r2SCAN with HSE06 band edges gives a manganese dopant on a calcium site (Mn_Ca) in ordered CaSe₀.₂S₀.₈ in C2/m, No. 12 (on the 4i (0.4, 0, 0.6) site) a zero-phonon transition energy for electron capture by the q = +1 defect of 2.64 eV.
HSE predicts that Ag vacancy in Ag3BiO3 in I41 (site 8b at 0.03 0.59 0.12) (remark: further charges may be stable) has an E(0/−) - E_VBM of 0.12 eV and an E_CBM - E(0/−) of 2.49 eV.
r²SCAN predicts that the (110) surface of PdCd in P4/mmm (4.2 Å film) has a surface energy per unit area of 1.12 J m⁻².
PET-OMat-S (machine-learned potential) gives RbY2TlSe4 in P-6m2 a ΔHf of -1.58 eV/atom.
HSE06+D3(BJ) predicts that gallium(II) telluride (GaTe) in R3̄m, No. 166 (ε_[112̄0] = +0.75%, uniaxial) has a computed direct band gap of 1.172 eV, a strain-induced change in total energy of 0.382 meV per atom and a tension-positive uniaxial stress of 0.590 GPa. Measurements on GaTe (P63/mmc) find a smallest direct gap of 1.45 eV (film, optical transmission).
Boltzmann equation in r2SCAN gives ZnGa₂SnP₄ (zinc gallium tin phosphide) in I4̄2m, No. 121 (temperature: 500) an isotropic average of the lattice thermal conductivity tensor at 500 K (Boltzmann transport, r2SCAN meta-GGA) of 26.86 W/m-K, a smallest principal value of the lattice thermal conductivity tensor at 500 K from the Boltzmann transport equation with r²SCAN of 26.06 W/m-K, a max-to-min anisotropy ratio of the phonon thermal conductivity at 500 K from r²SCAN BTE calculations of 1.05, a mean fractional phonon linewidth at T = 500 K from r²SCAN Boltzmann transport calculations of 0.82 % and a Wigner coherence term as a fraction of the total lattice thermal conductivity at 500 K (r2SCAN, Boltzmann transport) of 0.42 %.
r2SCAN+rVV10 gives lizardite-2H1 (H₄Mg₃O₉Si₂) a second-order elastic constant C11 of 238 GPa, a second-order elastic constant C12 of 85.2 GPa, a second-order elastic constant C13 of 18.1 GPa, a second-order elastic constant C33 of 92.7 GPa and a second-order elastic constant C44 of 10.7 GPa.
r2SCAN+rVV10 gives NbNi₂ intermetallic in Immm, No. 71 a N(E) within ~0.2 eV of EF of 0.688 states/eV per atom and a mean Fermi speed of 3.869 10⁵ m/s.
r2SCAN+rVV10 and r2SCAN gives AsBFH₄NO₄ in Cc, No. 9 (remark: signs depend on the cell's orientation) a piezoelectric polarisation per unit strain, e11 of -0.03 C m⁻², a piezoelectric polarisation per unit strain, e12 of -0.07 C m⁻², a piezoelectric polarisation per unit strain, e13 of -0.05 C m⁻², a piezoelectric polarisation per unit strain, e15 of 0.01 C m⁻², a piezoelectric polarisation per unit strain, e24 of -0.01 C m⁻² and a piezoelectric polarisation per unit strain, e26 of -0.15 C m⁻².
r2SCAN with HSE06's shift gives amorphous Al66Si24Y10 oxide (remark: a learned potential made the glass) a computed band gap energy by the Tauc method of 6.102 eV and a refractive index (633 nm) of 1.654.
r2SCAN+U gives Ni17O4(AsO6)2(AsO4)4 in P2/m a V/N of 10.3 Å³ per atom.
r²SCAN gives Hg₂S₂Te₃Zn₃ in R3m, No. 160 (ε_[11̄00] = -1.5%, uniaxial) a lattice constant c of 52.61 Å, a density of 6.338 g/cm3, a ⟨dNN⟩ of 2.521 Å, a shortest Zn–neighbor distance in the first coordination shell of 2.311 Å, a maximum first-shell bond length around zinc of 2.634 Å and a mean strain normal to the load axis of 0.490 %.
HSE predicts that the tetragonal InGaSb₂ (112) [zincblende (110)]/tetragonal silver aluminum telluride (110) heterojunction, coincidence cell 2 (remark: not checked against measurements) has a VBO (film − the substrate) of 0.89 eV and a CBO (film − the substrate) of -0.96 eV.
GGA-PBEsol predicts that NaIn2I2Cl in C2/c has an aggregate shear-wave velocity VS of 1.258 km s⁻¹ and a Debye temperature from elastic constants of 132.2 K.
r2SCAN with HSE06 band edges predicts that Mg on Ga's site in monoclinic GaAlO3 in C2/m (remark: further charges may be stable) has a 300 K emission peak width (FWHM) for capture of a CBM electron by the 0 charge state of 0.75 eV.
r2SCAN+rVV10 predicts that Ba₄I₂SeTe in P2/m, No. 10 has an rms displacement of Se along the a axis at 298 K of 0.117 Å, an rms displacement of Se along the b axis at 298 K of 0.113 Å, an rms vibrational amplitude of selenium in the c direction at 298 K of 0.128 Å, an rms displacement of I along the a axis at 298 K of 0.135 Å, an rms displacement of I along the b axis at 298 K of 0.130 Å and an rms vibrational amplitude of iodine in the c direction at 298 K of 0.122 Å.
r²SCAN gives K₄ZnF₆ (potassium zinc fluoride) in R3̄c, No. 167 an energy separation ΔE to the next valence band of 0.00 eV.
r2SCAN shifted to the HSE06 gap gives dilead trioxide (Pb₂O₃) in R3̄, No. 148 a photon energy hν at the 1 per micron onset of direct absorption of 3.07 eV, a computed blueshift of the absorption onset from the bandgap of 0.42 eV, a photon energy hν at the 10 per micron onset of direct absorption of 3.08 eV, a direct-transition absorption coefficient α(589 nm) of 0.00 per μm and a limiting efficiency of a 0.5-micrometre-thick solar cell based on the direct absorption spectrum of 3.2 %.
r²SCAN gives Ag2MgGeS4 in I-4 (remark: signs depend on the cell's orientation) a piezoelectric polarisation per unit strain, e14 of 0.37 C m⁻², a piezoelectric polarisation per unit strain, e15 of -0.07 C m⁻², a piezoelectric polarisation per unit strain, e31 of -0.05 C m⁻² and a piezoelectric polarisation per unit strain, e36 of 0.18 C m⁻².
r²SCAN predicts that Y₄Pt₃Ga₁₆ intermetallic in P4/mmm, No. 123 has a Re(ε) at 633 nm of -1.6 and an ε″(633 nm) of 31.
PBEsol+SOC gives Li₈Pb₃ intermetallic in R3̄m, No. 166 a TCR at 300 K of 0.37 % per K, a resistivity ρ at T = 77 K of 4.5 micro-ohm cm, a 8 nm wire resistivity at 300 K along the best of three axes of 44 micro-ohm cm, a current-weighted MFP at 300 K of 9.4 nm, a transport relaxation time τtr (Drude model, 300 K) of 13 fs and an electronic thermal conductivity LσT at 300 K (Wiedemann–Franz) of 27 W/m-K.
SevenNet-0 (machine-learned potential) predicts that nickel(II) tungstate (NiWO₄) in P2/c, No. 13 ((001)-plane biaxial strain: -2%) (remark: not the ground state) has a min. optical phonon freq. at Γ (imag. as negative) of 94.06 1/cm.
HSE predicts that a pair made of an aluminum dopant on a zinc site and a tin dopant on a zinc site (Al_Zn–Sn_Zn) in zinc(II) oxide (ZnO) has an association energy (EF at the VBM, energy cost of separating the pair) of -0.78 eV, an association energy (EF at midgap, energy cost of separating the pair) of -0.78 eV, an association energy (EF at the CBM, energy cost of separating the pair) of 0.05 eV and an association energy (neutral defects, energy cost of separating the pair) of 0.05 eV.
HSE predicts that CaPtSiGe2 in I4mm has a min. optical phonon freq. at Γ (imag. as negative) of 105.9 1/cm.